Compound, Symmetry, System, lab value, Theory, Remark, Result
B2ClBr5, Pm, at 4 GPa, -, HSE06+BSE, -, electron–hole binding energy of the lowest direct excitonic state 1.565 eV; refractive index at 589 nm including excitonic effects 2.112
Hg2GeSe4, I-4, electrons, -, r²SCAN + spin-orbit coupling, "The undoped crystal's own electrons and holes change the coefficient by 10 μV/K or more up to 10¹⁸ per cm³ at 900 K, and the second set's often at heavier doping and lower temperature too. Those values hang on the gap, and on giving electrons and holes the same relaxation time. r2SCAN usually makes a gap too narrow. HSE06 gives these bands a gap of 1.14 eV", thermopower S with 1e+18 carriers/cm³ at 300 K -202 μV K⁻¹; thermopower S with 1e+19 carriers/cm³ at 300 K -68 μV K⁻¹; thermopower S with 1e+20 carriers/cm³ at 300 K -22 μV K⁻¹
orthorhombic GaLa3O6, "Cmc2_1, No. 36", -, -, r2SCAN meta-GGA, -, √⟨u_a²⟩ of O at 298 K 0.094 Å; u_rms(O) along b at 298 K 0.088 Å; √⟨u_c²⟩ of O at 298 K 0.085 Å
tetragonal AsGa4Sb3, "I-42m, No. 121", -, -, optB88-vdW, -, formation enthalpy -0.2 eV atom⁻¹
Ni10O9(OH)2, P-3m1, -, -, the RPA on the spins' coupling (on r²SCAN+U's orbitals), -, FM stabilisation energy in the random-phase approximation (RPA) -101 meV per magnetic atom
Zn2TeSe, Cm, -, -, r²SCAN+rVV10, -, elastic constant C46 7.8 GPa
tetragonal vanadium diarsenide (VAs2), "I4/mmm, No. 139", -, -, HSE06 hybrid DFT, -, theoretical energy band gap 0.0 eV
monoclinic AsS3Te, "P2_1/m, No. 11", "gap: HSE06, wavelength: 193, period: 100, width: 30, height: 150", -, "r²SCAN, with independent particles", -, Re(ñ) of the film at 193 nm 1.10; film extinction coefficient at 193 nm 1.67
Ag2SnTeS2, Imm2, -, -, r²SCAN+rVV10 and r²SCAN, signs depend on the cell's orientation, piezo coefficient d15 -11.6 pC/N; piezo coefficient d24 15.3 pC/N; piezo coefficient d31 -8.9 pC/N; piezo coefficient d32 6.8 pC/N; piezo coefficient d33 4.9 pC/N
monoclinic BiK2S4Y, "P2/m, No. 10", -, -, AM05, -, electron effective mass 0.42 mₑ
orthorhombic thallium(I) dihydrogen phosphite (TlH2PO3), "Pna2_1, No. 33", CB electrons, -, r²SCAN + spin-orbit coupling, -, thermopower S with 1e+18 carriers/cm³ at 300 K -475 μV K⁻¹; thermopower S with 1e+19 carriers/cm³ at 300 K -280 μV K⁻¹; thermopower S with 1e+20 carriers/cm³ at 300 K -111 μV K⁻¹; thermopower S with 1e+21 carriers/cm³ at 300 K -27 μV K⁻¹
α-beryllium dichloride, "Ibam, No. 72", -, -, r²SCAN+rVV10, -, √⟨u²⟩ per Cartesian component for Be at 0 K 0.075 Å; √⟨u²⟩ per Cartesian component for Cl at 0 K 0.065 Å
tetragonal Ge4HfSb3Ta3Te, "P4mm, No. 99", -, -, r2SCAN meta-GGA, -, net magnetization 0.0 μB per atom
orthorhombic BiCa4NTe, "Cmcm, No. 63", CB electrons, -, r²SCAN + spin-orbit coupling, "The undoped crystal's own electrons and holes change the coefficient by 10 μV/K or more up to 10¹⁸ per cm³ at 900 K, and the second set's often at heavier doping and lower temperature too. Those values hang on the gap, and on giving electrons and holes the same relaxation time. r2SCAN usually makes a gap too narrow. HSE06 gives these bands a gap of 0.87 eV", thermopower S with 1e+18 carriers/cm³ at 300 K -367 μV K⁻¹; thermopower S with 1e+19 carriers/cm³ at 300 K -181 μV K⁻¹; thermopower S with 1e+20 carriers/cm³ at 300 K -56 μV K⁻¹
monoclinic BS3Tl3, "P2_1/m, No. 11", "N_{S} defect, on the 2e position, fractional coordinates 0.33, 0.25, 0.57", -, HSE06 hybrid DFT, further charges may be stable, transition level ε(+1/-1) measured from the VBM 0.70 eV; transition level ε(+1/-1) measured down from the CBM 1.06 eV
(001) tetragonal LaNi2P2 surface, "I4/mmm, No. 139", non-spin-polarized, -, r2SCAN meta-GGA, -, surface energy per unit area 1.2 J m⁻²
tetragonal NiRu3Y4, "I4/mmm, No. 139", -, -, r2SCAN meta-GGA, -, net magnetization 0.0 μB per atom
Nb3Co8Al, P3m1, -, -, r2SCAN meta-GGA, -, formation enthalpy -0.1 eV atom⁻¹
orthorhombic AgAlTaTi, "Pmmm, No. 47", -, -, r2SCAN meta-GGA, -, theoretical energy band gap 0.0 eV
hexagonal CuSbSr, "P6_3/mmc, No. 194", p-type carriers, -, r²SCAN + spin-orbit coupling, "The undoped crystal's own electrons and holes change the coefficient by 10 μV/K or more up to 10¹⁹ per cm³ at 300 K, up to 10¹⁹ at 600 K and up to 10²⁰ at 900 K, and the second set's often at heavier doping and lower temperature too. Those values hang on the overlap, and on giving electrons and holes the same relaxation time. r2SCAN can close a real gap. HSE06 gives these bands a gap of 0.23 eV", thermopower S with 1e+19 carriers/cm³ at 300 K 27 μV K⁻¹; thermopower S with 1e+20 carriers/cm³ at 300 K 45 μV K⁻¹
(11-1) monoclinic F11FeNaZr2 surface, "C2/m, No. 12", "terminated by FeF2 over F, from the bulk band edges", -, HSE06 hybrid DFT, -, E_vac − E_CBM 2.3 eV
monoclinic MgWO4 (010) with a trigonal CaZn2P2 (0001) overlayer, -, -, -, r²SCAN+rVV10 with HSE06 band edges, -, VBO (CaZn2P2 relative to MgWO4) 4.04 eV; CBO (CaZn2P2 relative to MgWO4) 0.72 eV
arsenopyrite-type RuSbTe, P21/c, -, -, r2SCAN meta-GGA, -, √⟨u_a²⟩ of Ru at 298 K 0.057 Å; u_rms(Ru) along b at 298 K 0.056 Å; √⟨u_c²⟩ of Ru at 298 K 0.056 Å; √⟨u_a²⟩ of Sb at 298 K 0.066 Å; u_rms(Sb) along b at 298 K 0.064 Å; √⟨u_c²⟩ of Sb at 298 K 0.067 Å
triclinic C10H11NO4, "P-1, No. 2", -, -, r²SCAN+rVV10, -, theoretical energy band gap 3.0 eV
tetragonal Pt2RhTi, "P4/mmm, No. 123", -, -, r2SCAN meta-GGA, -, density of electronic states at εF 0.65 per eV per atom
(100) tetragonal AsSSc surface, "P4/nmm, No. 129", slab thickness = 9.1 Å, -, r²SCAN+D3(BJ)-ATM, -, work function 5.0 eV
orthorhombic InMg3Te4, "Cmmm, No. 65", -, -, OFR2, -, theoretical energy band gap 0.0 eV
tetragonal CuGa4La2Rh3, "P-4m2, No. 115", -, -, r2SCAN meta-GGA, -, number of electrons in occupied 5d states per La atom 2.0; EF-referenced center of mass of the occupied La 5d partial DOS -2.66 eV; number of electrons in occupied 4f states per La atom 0.2; EF-referenced center of mass of the occupied La 4f partial DOS -1.79 eV; number of electrons in occupied 4d states per Rh atom 8.4; EF-referenced center of mass of the occupied Rh 4d partial DOS -2.47 eV
orthorhombic LaZn2, "Imma, No. 74", -, volume 23.00 Å³/atom (diffraction), r2SCAN meta-GGA, -, V/N 22 Å³ per atom
CaLaGa3S7, P21, -, -, HSE06 hybrid DFT, -, theoretical min. direct gap 3.32 eV
tetragonal BrClCs2, "P4/mmm, No. 123", -, -, HSE06+BSE, -, electron–hole binding energy of the lowest direct excitonic state 0.923 eV; E_opt (first bright exciton) 4.728 eV; refractive index at 589 nm including excitonic effects 1.746
cubic AlLa3O, "Pm-3m, No. 221", -, -, r²SCAN+rVV10, -, N_5d(EF) of La in states/(eV·La atom) 0.64; N_4f(EF) of La in states/(eV·La atom) 0.093; N_3p(EF) of Al in states/(eV·Al atom) 0.068; N_2p(EF) of O in states/(eV·O atom) 0.025